{"compound": "magnesium telluride (MgTe)", "space_group": "P42/mnm, No. 136", "method": "r²SCAN+rVV10", "calculated least direct gap with spin-orbit coupling [eV]": 2.87, "measured": "MgTe (F-43m): band gap = 3.6 eV"}
{"compound": "Ba2Cu(PO4)2", "space_group": "C2/m, No. 12", "system": "(20-1) facet, Ba termination above O", "method": "r²SCAN", "filled surface states above valence top [eV]": 0.13, "tensile surface stress averaged over directions [N/m]": -0.2}